Calculated properties

At the r2SCAN+U level, Mn₅(SO₄)(OH)₈ (P1̄, No. 2) shows an energy above hull of 3 meV/atom and a density of 3.24 g/cm³. In the lab, Mn5(SO4)(OH)8 (P-1) shows a density of 3.199 g/cm³ (triclinic, X-ray density from cell, X-ray diffraction). According to HSE06, LiSiC (P63/mmc) has a density of 2.12 g/cm³ and an energy above competing phases of 127 meV/atom. At the r²SCAN level, Mg2Zn2Ta2O9 (P-3c1) shows a shear modulus of 66 GPa and a Young's modulus of 177 GPa. At the r2SCAN+rVV10 level, the RbTbSe₂(101̄1) (R3̄m)/CuGaSe₂(110) (I4̄2d) interface shows a work of separation of 0.343 J/m², a shortest distance across of 2.42 Å and an interface dipole of -1.40 eV. At the r2SCAN+rVV10 level, P4/nmm SrTiN2(001) on P-4m2 InGaAs2(001) [zincblende (100)] shows a work of separation of 0.87 J/m², a shortest distance across of 1.88 Å and an interface dipole of -2.02 eV. At the PBEsol+DMFT at 600 K with a fixed double counting, paramagnetic level, FePdSb₄ (iron palladium antimonide) (P2₁/c, No. 14) (double counting: fixed, kelvin: 600) shows a paramagnet's gap by DMFT of 0.0 eV, a mass enhancement by DMFT of 2.50, an electronic heat capacity coefficient γ by DMFT, per formula unit of 39.0 mJ/(mol K²), a paramagnet's largest lasting local moment along one axis by DMFT of 1.50 μB and a largest instantaneous local moment along one axis by DMFT of 2.10 μB. According to HSE06, Ag₂Sn₃PbAs₆ (silver tin lead arsenide) (P1, No. 1) has a volume of 28.3 Å³/atom. According to r2SCAN+rVV10, Ag₃BiSe₄ (silver bismuth selenide) (I4̄2m, No. 121) (remark: metallic, and in good metals electrons carry most of the heat) has an electronic thermal conductivity by Wiedemann Franz at 300 K (r2SCAN) of 5.4 W/(m K), a bulk over shear modulus of 6.43, a longitudinal sound speed of 3.16 km/s, a transverse sound speed of 1.14 km/s, a mean sound speed of 1.29 km/s, a Debye temperature of 127 K and a minimum lattice thermal conductivity of 0.33 W/(m K). According to r2SCAN+rVV10, Cs₂SnBr₂Cl₂ (I4/mmm, No. 139) has a mean Bader basin volume (Cs) of 40.5 Å³, a mean Bader basin volume (Sn) of 21.1 Å³, a mean Bader basin volume (Br) of 46.9 Å³ and a mean Bader basin volume (Cl) of 31.9 Å³. According to r²SCAN, the Mg-Ni-Rh compound MgNiRh (Imma, No. 74) has a plasma frequency of 4.59 eV, a rms Fermi velocity of 4.19 ×10⁵ m/s, a resistivity times mean free path of 10.7 ×10⁻¹⁶ Ω m², a lowest plasma frequency of 4.04 eV, a highest plasma frequency of 5.22 eV and a resistivity times mean free path along best axis of 9.29 ×10⁻¹⁶ Ω m². According to PET-OMAD-S+D3(BJ) (machine-learned potential), C10H6Ga2F4N4 (C2/m) (+3% uniaxial strain along [001]) has an energy relative to the unstrained cell of 0.304 meV/atom and a uniaxial stress, positive in tension of 0.211 GPa. According to HSE06, IrGe (iridium germanide) (P6₃/mmc, No. 194) has a volume of 16.0 Å³/atom. In the lab, IrGe (Pnma) shows a volume of 15.37 Å³/atom (diffraction). At the r2SCAN+rVV10 with HSE06 band edges level, In₄Te₃(100) (Pnnm) on RbYS₂(101̄4) (R3̄m) shows a valence offset (film less substrate) of 2.22 eV and a conduction offset (film less substrate) of -0.53 eV. According to LDA, silver aluminum disulfide (P3m1, No. 156) (+1.5% biaxial strain parallel to (112̄0)) has a volume of 17.9 Å³/atom. Measurements on unstrained AgAlS2 (P3m1) find a volume of 18.14 Å³/atom (diffraction). At the HSE06 level, In6Ge2IrO8 (Fm-3m) shows a calculated band gap of 0.00 eV. At the r2SCAN+U level, TbCrO4 (I41/a) shows an electrons per atom (filled shells, Tb 5d) of 1.1, a band centre from the valence band top (filled shells, Tb 5d) of -4.46 eV, an electrons per atom (filled shells, Cr 3d) of 3.9, a band centre from the valence band top (filled shells, Cr 3d) of -4.64 eV, an electrons per atom (filled shells, O 2p) of 4.8 and a band centre from the valence band top (filled shells, O 2p) of -3.73 eV. At the r2SCAN+U level, MnHf(AsO4)2 (I-4m2) shows a Neel temperature of 8.4 K, a mean field temperature of 16 K, a Curie Weiss temperature of -20 K, a magnon bandwidth of 1.8 meV, a fastest magnon speed of 1.3 km/s and a slowest magnon speed of 0.18 km/s. According to r²SCAN, magnesium cyanamide (R3̄m, No. 166) (temp. 300 K) has a cubic forces at classical thermal displacements percent of harmonic of 15. According to r2SCAN+rVV10, Ga₂PaBr₆ (gallium protactinium bromide) (R3̄, No. 148) has an electron mass (in the ab plane) of 12 m_e and an electron mass (along c) of 5.8 m_e. According to r2SCAN+rVV10, ammonium heptafluoroprotactinate (P2₁/c, No. 14) has a bulk over shear modulus of 2.76, a longitudinal sound speed of 3.80 km/s, a transverse sound speed of 1.88 km/s, a mean sound speed of 2.11 km/s, a Debye temperature of 302 K and a minimum lattice thermal conductivity of 0.97 W/(m K). At the r2SCAN+rVV10 level, ZrSeS on PtTe2 (remark: unreliable, as it has next to no gap) shows a binding energy of 14.53 meV/Å², a spacing of 3.483 Å and an interface dipole of 0.326 eV. According to r2SCAN with spin–orbit coupling, cubic potassium hexafluoroantimonate(V) has a valence spin splitting of 0.00 meV, a valence spin splitting coefficient α of 0.00 eV Å, a conduction spin splitting of 0.00 meV and a conduction spin splitting coefficient α of 0.00 eV Å. At the r²SCAN level, Ga₂AlP₃ (gallium aluminum phosphide) (Pmma, No. 51) shows a shear modulus of 53 GPa and a Young's modulus of 132 GPa. At the HSE06 level, Cs₃AuF₇ (cesium gold fluoride) (P4/mbm, No. 127) shows a calculated least direct gap of 2.13 eV and a calculated band gap with spin-orbit coupling of 2.09 eV. According to r2SCAN+SOC, a Sb-on-Si substitution in IrPtSi₄ (iridium platinum silicide) (Fddd, No. 70) (site fraction 1/16) has a density of states within about 0.4 eV of the Fermi level of 0.182 states/eV per atom. At the r²SCAN level, FeV4S8 (P63/mmc) shows a density of 3.97 g/cm³. At the r2SCAN+rVV10 level, C9H16N3O5P (P-1) shows a mean electron mass of 19.00 m_e. At the r2SCAN+rVV10 level, CsAgCl₂ (cesium silver chloride) (P4/nmm, No. 129) shows an elastic constant (C11) of 27.9 GPa, an elastic constant (C12) of 26.1 GPa, an elastic constant (C13) of 11.9 GPa, an elastic constant (C33) of 47.5 GPa, an elastic constant (C44) of 4.3 GPa and an elastic constant (C66) of 15.7 GPa. At the r²SCAN level, LaMn₂Ge₂ (lanthanum manganese germanide) (I4/mmm, No. 139) shows a nearest neighbours (Mn–Ge) of 2.55 Å and a nearest neighbours (La–Ge) of 3.27 Å. At the r2SCAN+rVV10 level, CsNpTeSe (R3m, No. 160) shows a cohesive energy of 4.32 eV/atom, a density of 6.39 g/cm³ and a formation energy with spin-orbit coupling of -1.536 eV/atom. According to r²SCAN, the Hf-Fe-In compound Hf₃Fe₂In (P4/mmm, No. 123) has a states at the Fermi level per eV per atom of its element (Hf 5d) of 0.57, a states at the Fermi level per eV per atom of its element (Fe 3d) of 0.53, a states at the Fermi level per eV per atom of its element (In 5s) of 0.016 and a states at the Fermi level per eV per atom of its element (In 5p) of 0.20. At the PBEsol+SOC level, Fe5Pt4 (I4/mmm) (spins alternating (001) planes) shows a net moment of 0.00 μB/atom.